With HSE12s, we obtain for Mg2Zn2S3Se [P3m1, No. 156] (under uniaxial strain of -1% in the [11-20] direction) a computed min. direct gap of 3.045 eV, an E_strained − E_unstrained of 0.498 meV per atom and a stress along the uniaxial loading direction (positive for tension) of -0.725 GPa.
With HSE, we obtain for AlBN2 [R3m, No. 160] (under 4.5 GPa) a computed min. direct gap of 5.475 eV.
Calculations on Cu2SiS3 [Cmc21, No. 36] (-3% (001) biaxial strain, out-of-plane dimension fixed) with PBE0-1/3 yield a computed min. direct gap of 4.014 eV, an E_strained − E_unstrained of 19.82 meV per atom and an average in-plane stress (σ_xx + σ_yy)/2 (tensile > 0) of -6.344 GPa. Experimentally, unstrained Cu2SiS3 (Cc) has a band gap of 2.56 eV (powder).
With HSEsol, we obtain for La2AsPO8 [I-4, No. 82] (under uniaxial strain of +2% in the [100] direction) a computed min. direct gap of 6.416 eV.
With GW (G0W0@r2SCAN), we obtain for HfZrMo4O16 [C2, No. 5] (biaxially strained by -1% in the (001) plane) a computed min. direct gap of 4.674 eV and a median energy of optical excitations of 8.648 eV.
Calculations on In4PAs2Sb [I-4] with HSE yield a computed min. direct gap of 0.451 eV.
With RS-DDH, we obtain for LiO [P42/mnm, No. 136] a computed min. direct gap of 8.049 eV. When LiO (P63/mmc) is measured, the optical gap is 3.0 eV (powder, 295 K, UV/Vis diffuse reflectance).
With B3LYP, we obtain for Ga2TaPO8 [Cmmm] (at 6 GPa) a computed min. direct gap of 3.501 eV.
With DD-r2SCANH, we obtain for Hf2Ni2AlAs [I-42d, No. 122] (under uniaxial strain of -1% in the [001] direction) a computed min. direct gap of 0.851 eV.
Calculations on RbGeSbBr6 [P312, No. 149] (under uniaxial strain of -1% in the [0001] direction) with HSE yield a computed min. direct gap of 3.450 eV.
With GGA-PBEsol, we obtain for alpha-B6O (under 6 GPa) a computed min. direct gap of 1.893 eV.
With r²SCAN, we obtain for the (010) surface of In5P4Sb [Cm] (4.2 Å film) a computed min. direct gap of 2.067 eV.
With HSE, we obtain for H4PbNCl3 [R3, No. 146] a computed min. direct gap of 3.773 eV.
Calculations on a freestanding sheet of Pb2SeTe with vdW-DF3-opt2 yield a computed min. direct gap of 1.005 eV.
With vdW-DF-C09, we obtain for I2Br [C2, No. 5] (+3% [010] uniaxial strain, lateral dimensions fixed) a computed min. direct gap of 1.179 eV.
With revPBE0, we obtain for LiIBr2 [P63/mmc, No. 194] (under uniaxial strain of -1% in the [1-100] direction) a computed min. direct gap of 2.503 eV.
Calculations on In2GaP2As [I-4m2, No. 119] (+3% (001) biaxial strain, out-of-plane dimension fixed) with r2SCAN50 yield a computed min. direct gap of 2.870 eV.
Calculations on C6H4ClN3 [P-1, No. 2] with HISS yield a computed min. direct gap of 3.982 eV.
Calculations on ZrSiC2 [P3m1] (-2.4% biaxial strain in the (0001) plane) with WC yield a computed min. direct gap of 0.361 eV.
With HSE, we obtain for Sr2Ag2PAs [P-6m2, No. 187] (under 3 GPa) a computed min. direct gap of 0.775 eV.
Calculations on SnPbSi2O8 [C2/m, No. 12] (at the lattice parameters of SnGeSi2O8) with HSE yield a computed min. direct gap of 4.390 eV.
With DD-r2SCANH, we obtain for Ga3B4P7 [I-4m2, No. 119] (under 3 GPa) a computed min. direct gap of 1.071 eV.
With rVV10, we obtain for GaNbO4 [C2/m, No. 12] a computed min. direct gap of 3.854 eV.
With HSE, we obtain for MgP2O6 [P-31m, No. 162] a computed min. direct gap of 8.747 eV.